Simulation summary

Ag$_{2}$Zn$_{5}$Ga$_{5}$ [C2/m]; r²SCAN; mean net atomic charge of Ag from Bader analysis: -0.32 e; mean net atomic charge of Zn from Bader analysis: 0.10 e; mean net atomic charge of Ga from Bader analysis: 0.03 e
SrCu$_{3}$Se$_{3}$ [R-3]; HSE06; calculated band gap: 0.00 eV
BaAu$_{2}$As$_{4}$ [Fddd]; r²SCAN+rVV10 shifted to the HSE06 gap; refractive index at 589 nm for light polarized along a: 5.19; index of refraction along b at a wavelength of 589 nm: 5.03; refractive index for 589 nm light polarised parallel to the c-axis: 4.33
FeV$_{2}$(PO$_{4}$)$_{3}$ [P-1]; r²SCAN+U; volume magnetization μ$_{0M}$: 0.38 T
Ca$_{3}$Sr$_{3}$As$_{4}$P$_{2}$ [P-62m]; r²SCAN; mass density: 3.699 g/cm³; average distance from each atom to its closest neighbor: 2.776 Å; lattice parameter a: 8.040 Å; lattice parameter c: 5.971 Å; mean Ca-site bond distance (CN = 6): 3.073 Å
Y$_{4}$IrGe$_{8}$ [Pmm2]; r²SCAN; perceptual lightness L*: 73; a* (CIELAB colour): 2; CIELAB b*: 0.00; C* value in CIELAB color space: 2
RbFeSe$_{2}$ [C2/c]; HSE06; maximum site-projected spin moment: 3.736 Bohr magnetons [observed: ordered moment = 2.66 μB (powder, for Fe, neutron diffraction)]
Ru$_{4}$Si$_{3}$ [Pnma]; r²SCAN; maximum phonon frequency: 422 cm⁻¹; average phonon frequency ⟨ω⟩: 238 cm⁻¹; Debye temperature θ$_{D}$ from the average phonon frequency: 456 K; largest phonon DOS gap: 0 cm⁻¹; vibrational energy at 0 K: 44.2 meV per atom; mass-specific isochoric heat capacity at 298 K: 0.317 kJ/(kg K)
Ba$_{2}$MnPd$_{4}$As$_{3}$ [P-4m2]; r²SCAN; main component V$_{zz}$ of the EFG tensor at Ba: -2.01 ×10²¹ V/m²; Ba-site field-gradient asymmetry parameter: 0.14; size of the Ba NMR quadrupolar coupling C$_{Q}$: 11.5 MHz; highest NQR transition frequency for Ba: 5.75 MHz; main component V$_{zz}$ of the EFG tensor at Mn: 4.08 ×10²¹ V/m²; Mn-site field-gradient asymmetry parameter: 0.00
AgZnAl2 [P4mm]; r²SCAN; mean atomic volume: 15.9 Å^3/atom
VInO2 [R-3m]; HISS (remark: without LO-TO splitting); maximum zone-center phonon frequency (no LO-TO splitting): 653 cm⁻¹
Sr$_{5}$Pb$_{3}$F [I4/mcm]; r²SCAN; occupation n_6s per Pb atom: 1.8; normalized first moment of the occupied Pb 6s projected density of states about E$_{F}$: -7.98 eV; occupation n_6p per Pb atom: 4.0; normalized first moment of the occupied Pb 6p projected density of states about E$_{F}$: -1.08 eV; occupation n_2p per F atom: 5.8; normalized first moment of the occupied F 2p projected density of states about E$_{F}$: -7.07 eV
Na$_{2}$MnSnS$_{4}$ [I-4]; GGA-PBEsol; m$_{e}$*: 1.28 m₀
ZrNb$_{3}$(PO$_{4}$)$_{6}$ [R3]; HSE06; high-frequency dielectric constant: 3.32; RI: 1.82; refractive index anisotropy (Δn): 0.055; reflectance in the transparent region below the gap: 0.085; optical polarizability: 51.7 Å³ per formula unit
BaSr$_{2}$RhIn [P4/mmm]; r²SCAN; normalized volume derivative of the magnetic moment, (V/M)(dM/dV): 2.04; inverse volume compressibility: 30.8 GPa
Ta$_{3}$Ru [Cmcm]; r²SCAN; D(E$_{F}$): 0.46 per eV per atom